When Ba3Al2P4 (Pnma) is calculated with r2SCAN meta-GGA, the volume is 27.4 Å³/atom.
In experiments on unstrained BAs (F-43m), the volume is 13.63 Å³/atom (diffraction). When zinc-blende boron arsenide (+3% uniaxial strain along [001]) is calculated with r2SCAN+D3(BJ)-ATM, the volume is 13.8 Å³/atom.
We ran HSE06 hybrid DFT on BaMgAg2V2O8 (P-3) and found that its volume is 13.7 Å³/atom.
When Ba2CuInO3S (P4/nmm) is calculated with r2SCAN meta-GGA, the volume is 17.8 Å³/atom.